DFT results

LuYSb2 [R-3m] by r2SCAN → net magnetization 0.00 μ_B/atom
GaBAs2 [I-42d] by r2SCAN → D_calc 5.40 g cm⁻³, energy relative to competing phases 114 meV atom⁻¹, energy of cohesion 3.87 eV atom⁻¹
cubic SrF₂, pressure: 5 GPa by PBEsol → lowest Γ-point phonon frequency excluding acoustic modes (imaginary reported as negative) 248.4 cm^-1, lattice thermal conductivity at 300 K, averaged over x, y and z 15.72 W/m·K, lattice thermal conductivity (κxx + κyy + κzz)/3 at 300 K with one isotope per element 15.76 W/m·K [measured: SrF2 (Fm-3m) at ambient pressure: thermal conductivity = 9.035 W/(m K) (300 K)]
argutite (GeO₂), (001) in-plane biaxial strain of +1%, no out-of-plane cell relaxation by PBEsol → static relative permittivity 15.0 [measured: unstrained GeO2 (P42/mnm): static permittivity = 14.5 (single crystal, in the basal plane, infrared reflectance)]
K2Au [I4/mmm] by PBE → D_calc 3.42 g cm⁻³, energy relative to competing phases 3 meV atom⁻¹, energy of cohesion 1.80 eV atom⁻¹, density of states at the Fermi energy 0.63 per eV per atom
trigonal LiCdP [P-3m1] by r2SCAN → volume per atom 18.8 Å³/atom
wurtzite BeS by PBEsol → single-crystal elastic constant C33 219.9 GPa, single-crystal elastic constant C44 54.25 GPa, Poisson's ratio νH in the Hill approximation 0.226, polycrystalline longitudinal sound velocity 8.735 km s⁻¹, transverse elastic wave velocity in the polycrystal 5.199 km s⁻¹, Debye temperature from elastic constants 707.8 K
B1 MnO by PBE0 → largest atom-resolved magnetic moment 4.25 μB, saturation magnetic polarisation Js 0.00 T, min(E_non-FM) − EFM -88 meV per magnetic atom [measured: ordered moment = 5 μB (for Mn, neutron diffraction)]
rock-salt SrTe [Fm-3m] by HSE06@PBE → computed VBM–CBM gap 2.40 eV [measured: smallest direct gap = 3.6 eV (optical spectroscopy)]
orthorhombic Y₂AlSi₂ [Immm], wavelength: 300, thickness: 10 by PBE → chroma √(a*² + b*²) 2, total solar absorptance of a smooth, flat surface 47 %, visible light transmittance of a 10 nm thick film 22 %, width of the spectral range with hyperbolic behavior 0.00 eV
BaPbF6 [P-1] by r2SCAN → volume per atom 15.3 Å³/atom [measured: BaPbF6 (R-3m): volume = 15.08 Å³/atom (diffraction)]
Janus PtSSe, 2D form, layer count 2 by PBE → computed Eg (direct) 0.908 eV